First-principles data

hexagonal lithium cadmium borate | HSE06 | computed E_gap 3.93 eV
RbKPdO2 [Imm2] | r2SCAN+rVV10 | computed E_gap 1.69 eV
K2NiAs2 [Cmcm] | HSE06 | computed E_gap 1.41 eV
AgTi2(AsO4)3 [R-3c] | HSE06 | computed E_gap 3.56 eV
Mg2Hf5O12 [P1] | HSE06 | computed E_gap 6.12 eV
CdO [Fm-3m] | LAK | computed E_gap 0.36 eV [measured: optical gap 2.1 eV (mostly optical values, may exceed electronic gap)]
Mg5Cd3Se8 [P222] | HSE06@PBE | computed E_gap 2.65 eV
LiAgTe2F10 [P-1] | an optimally tuned hybrid with spin-orbit coupling | computed E_gap 8.21 eV
Ta2O5 (tantalum(V) oxide) [Cmmm], started as P2/m | r²SCAN | computed E_gap 2.65 eV [measured: Ta2O5 (Amm2): band gap 4.0 eV (powder, diffuse reflectance)]
CsCl-type ScCd | r²SCAN | computed E_gap 0.00 eV
gamma-TiAl [P4/mmm], at 2 GPa | r²SCAN | computed E_gap 0.00 eV [measured: TiAl (phase not stated) at ambient pressure: band gap 0 eV (metallic, no gap)]
Li2GeTe2 [Pmn21], start: r²SCAN | GW (G₀W₀@r2SCAN) | computed E_gap 1.32 eV
B1 sodium fluoride, +4.5% shear strain between [001] and [110] | PBE0@PBE | computed E_gap 8.90 eV [measured: unstrained NaF (Fm-3m): band gap 11.5 eV]
LiSCN (lithium sulfocyanate) [Pmn21] | HSE06 | computed E_gap 4.23 eV
MgGeN2 [R-3m], +1.5% biaxial strain in the (0001) plane | HSE06@PBE | computed E_gap 3.45 eV [measured: MgGeN2 (Pna21): band gap 4.28 eV (film, optical transmittance)]
TaRh3H [Pm-3m] | PBE | computed E_gap 0.00 eV